Within PET-OMat-S (machine-learned potential), HfTiVN₃ (space group P3m1, no. 156) ((0001) biaxial strain, ε = -1.6%) is found to have a volume of 9.9 Å³ per atom.

CaYPt₂Ga₂ (space group P-3m1, no. 164) was studied in r2SCAN, where its theoretical band gap equals 0.00 eV.

MnGeSe₄ (space group P2/m, no. 10) was studied in r2SCAN+rVV10, where its rms displacement along one axis at 0 K (Mn) equals 0.043 Å, its rms displacement along one axis at 0 K (Ge) equals 0.044 Å and its rms displacement along one axis at 0 K (Se) equals 0.043 Å.

N on Se's site in Ag2InGaSe4 (space group I-4) was studied in r2SCAN+rVV10 with HSE06 band edges, where its transition level above valence band (0/-1) equals 0.36 eV and its transition level below conduction band (0/-1) equals 0.83 eV.

Within r2SCAN, Sr2InRhO6 (space group Fm-3m) is found to have a colour CIELAB (L*) of 43, a colour CIELAB (a*) of 2, a colour CIELAB (b*) of -3 and a colour CIELAB (C*) of 4.

a-Si₀.₈₄Zr₀.₁₆O₀.₃₀₁N₁.₁₃₃ was studied in r2SCAN+rVV10 (remark: a learned potential made the glass), where its harmonic heat capacity (100 K) equals 0.167 J/(g K), its harmonic heat capacity (150 K) equals 0.296 J/(g K), its harmonic heat capacity (200 K) equals 0.414 J/(g K), its harmonic heat capacity (250 K) equals 0.517 J/(g K), its harmonic heat capacity (300 K) equals 0.602 J/(g K) and its harmonic heat capacity (400 K) equals 0.729 J/(g K).

Within r2SCAN, Ba₂CrO₅ (space group C2/m, no. 12) is found to have a strongest infrared line of 876 cm-1, a strongest infrared line's intensity of 808 km/mol, a total infrared intensity of 4573 km/mol and a highest polar longitudinal frequency of 976 cm-1.

Ba₂Pt₄AuGe₃ (space group P-4m2, no. 115) was studied in r2SCAN, where its wavelength (dip in reflectance) equals 460 nm and its reflectance (dip in reflectance) equals 40 %.

The (110) surface of Sr4GeN4 (space group C2/c) was studied in r2SCAN, where its surface energy equals 0.86 J/m².

CuPd(110) on TaN-ended TaN(10−11) (tungsten carbide structure) was studied in r2SCAN+rVV10, where its work of separation equals 3.20 J/m², its work of adhesion (at most twice the metal's surface energy) equals 3.20 J/m², its contact angle equals 50 degrees and its spacing equals 2.12 Å.

A N atom occupying a S lattice site (NS) in Ag₂In₂SeS₃ (space group C2, no. 5) (Wyckoff site 2b, x = 0, y = 0.25, z = 0.5) was studied in r2SCAN+rVV10 with HSE06 band edges, where its unpaired electrons (charge 0) equals 1 and its unpaired electrons (charge -1) equals 0.00.

Within r2SCAN, AlCr₄Se₈ (space group F-43m, no. 216) (calculated at 300 K) (remark: metallic, and in good metals electrons carry most of the heat; the lattice part leaves out scattering by electrons, so may be too high) is found to have a lattice thermal conductivity of 6.3 W/(m K), an isotopically pure lattice thermal conductivity of 6.4 W/(m K), a lattice thermal conductivity in 100 nm grains of 3.3 W/(m K), a lattice thermal diffusivity of 3.5 mm²/s, an isochoric heat capacity of 1.78 MJ/(m³ K) and a heat capacity weighted anharmonic linewidth percent of frequency of 0.71.

Within PET-OMAD-S+D3(BJ) (machine-learned potential), tetragonal CHN (space group I4mm, no. 107) is found to have a lowest optical phonon at the zone centre (negative if imaginary) of 219.9 cm⁻¹.

1L-hafnium trisulfide/1L-indium monoselenide was studied in r2SCAN+rVV10 with HSE06 band edges, where its electron barrier from the lower sheet into the upper equals -0.538 eV.

Within HSE06, a missing Zn atom (VZn) in ZnSe (remark: shallow levels aren't counted) is found to have a lowest stable charge of -2 e.

Within r2SCAN, Sc2WRu5Si2 (space group P4/mbm) is found to have a field gradient's asymmetry (Si) of 0.30.

Ti₄Cr₂Ga₃C₃ (space group C2/c, no. 15) was studied in r2SCAN, where its resistivity times mean free path along worst axis equals 62.8 ×10⁻¹⁶ Ω m².

Measurements on unstrained AlP (F-43m) find a smallest direct gap of 3.62 eV (experimental value from Madelung's handbook). AlP (space group P4₂/mnm, no. 136) (uniaxial strain ε = +3% along [001]) was studied in HSEsol, where its theoretical smallest direct gap equals 2.022 eV.

Within r2SCAN shifted to the HSE06 gap, CmCO (space group C2/m, no. 12) is found to have a refractive index at long wavelengths of 2.21, an electronic permittivity of 4.90, a refractive index at 589 nm of 2.28, a birefringence at long wavelengths of 0.169, a birefringence at 589 nm of 0.189 and a Abbe number of 24.

Ba₃BiAs (space group Cmmm, no. 65) was studied in HSE06, where its theoretical least direct gap equals 0.12 eV and its theoretical band gap with spin-orbit coupling equals 0.00 eV.

Within PBEsol+DMFT, TiFe₃Al₂ (space group P4/mmm, no. 123) is found to have a largest lasting moment of a d shell in the paramagnet of 0.809 μB, a largest instantaneous moment of a d shell of 1.809 μB and a mass enhancement of the quasiparticles of 1.722.

Within r2SCAN + SOC, p-type carriers in BiTe₂ (space group C2/m, no. 12) (remark: The undoped crystal's own electrons and holes change the coefficient by 10 μV/K or more up to 10¹⁹ per cm³ at 300 K, up to 10¹⁹ at 600 K and up to 10²⁰ at 900 K, and the second set's often at heavier doping and lower temperature too. Those values hang on the gap, and on giving electrons and holes the same relaxation time. r2SCAN usually makes a gap too narrow. HSE06 gives these bands a gap of 0.15 eV) is found to have a highest power factor over relaxation time (with a coefficient of at least 100 microvolt per K, 300 K) of 7.8 ×10¹⁰ W/(m K² s).

Co₁₂Al₃₆Br (space group Cm, no. 8) (spin-unpolarized) was studied in r2SCAN, where its formation energy equals -0.30 eV per atom.

Within r2SCAN+U shifted to the HSE06 gap, La2MgWO6 (space group P-1) is found to have a refractive index at long wavelengths of 2.24, an electronic permittivity of 5.00, a refractive index at 589 nm of 2.30, a birefringence at long wavelengths of 0.048, a birefringence at 589 nm of 0.087 and an onset of direct absorption at 1 per μm of 1.85 eV.